formula & space group & system & method & remark & highest optical phonon frequency at Γ [cm^-1] & measured \\
\hline
LiSbF6 & R-3 & - & r2SCAN meta-GGA & without LO-TO splitting & 643 & - \\
SiSn & P6_3mc, #186 & [1-100] axis strained uniaxially by +2% & DFT (PBEsol) & without LO-TO splitting & 341 & - \\
SrAgP & P6_3/mmc, #194 & - & DFT-LDA & without LO-TO splitting & 262 & - \\
SrLuCuTe3 & Cmcm, #63 & - & r2SCAN meta-GGA & without LO-TO splitting & 152 & - \\
alpha-Ti & P63/mmc & at 9 GPa & PET-MAD-S 1.6 (machine-learned potential) & without LO-TO splitting & 248 & - \\
TaAl & P-3m1, #164 & - & DFT (PBEsol) & without LO-TO splitting & 342 & - \\
BaCaTi2O6 & Amm2, #38 & - & r2SCAN meta-GGA & without LO-TO splitting & 805 & - \\
CsCl-type ruthenium monosilicide & - & [110] axis strained uniaxially by +1.5% & DFT (PBEsol) & without LO-TO splitting & 262 & - \\
FeSi-type PtAl & - & - & DFT (PBEsol) & without LO-TO splitting & 346 & - \\
purple plague (gold dialuminide) & - & (110)-plane biaxial strain: +0.8% & DFT (PBEsol) & without LO-TO splitting & 262 & - \\
lead niobate & P-31m, #162 & - & PET-MAD-S 1.6 (machine-learned potential) & without LO-TO splitting & 726 & - \\
hexagonal trisodium antimonide & P6_3/mmc, #194 & (0001)-plane biaxial strain: +1% & DFT (PBEsol) & without LO-TO splitting & 203 & - \\
InGaNSb & R3m, #160 & - & DFT (PBEsol) & without LO-TO splitting & 540 & - \\
RuNiSi4 & P4/mmm, #123 & - & r2SCAN meta-GGA & without LO-TO splitting & 395 & - \\
K3NaBe2F8 & P-3m1 & - & r2SCAN+rVV10 & without LO-TO splitting & 948 & - \\
V2CN & P-6m2 & - & optB88-vdW & without LO-TO splitting & 684 & - \\
beryllium difluoride & P6_3mc, #186 & - & r2SCAN+rVV10 & without LO-TO splitting & 980 & - \\
half-Heusler TaRuSb & - & lattice fixed to that of ZrRuSb & DFT (PBEsol) & without LO-TO splitting & 204 & - \\
Na2Sn2O3 & P1, #1 & - & r2SCAN meta-GGA & without LO-TO splitting & 629 & - \\
NaLi5As2 & P4/mmm & - & r2SCAN meta-GGA & without LO-TO splitting & 430 & - \\
Pb3ScF9 & R-3 & - & r2SCAN+rVV10 & without LO-TO splitting & 516 & - \\
MgGeN2 & R3m & - & DFT (PBE) & without LO-TO splitting & 798 & - \\
thallium gallium selenide & I4/mcm, #140 & - & r2SCAN meta-GGA & without LO-TO splitting & 273 & - \\
KNO & C2/m & - & r2SCAN meta-GGA & without LO-TO splitting & 1359 & - \\
CuS & P63/mmc & - & DFT-LDA & without LO-TO splitting & 292 & CuS (hexagonal, P63/mmc): highest zone-centre phonon = 474 cm⁻¹ (film, Raman spectroscopy) \\
hcp Hf & P63/mmc & +3% shear strain between [0001] and [11-20] & DFT (PBEsol) & without LO-TO splitting & 107 & - \\
YBr4O(ClO2) & P-1, #2 & - & r2SCAN+rVV10 & without LO-TO splitting & 893 & - \\
LaBiTe3 & C2/m & - & r2SCAN+rVV10 & without LO-TO splitting & 155 & - \\
C15 LaPt2 & - & - & DFT (PBEsol) & without LO-TO splitting & 208 & - \\
half-Heusler LiMgP & F-43m, #216 & - & DFT (PBEsol) & without LO-TO splitting & 348 & - \\
CsNaS & P4/nmm & at 1.5 GPa & DFT (PBEsol) & without LO-TO splitting & 228 & - \\
SrAl4 & I4/mmm, #139 & - & r2SCAN meta-GGA & without LO-TO splitting & 370 & - \\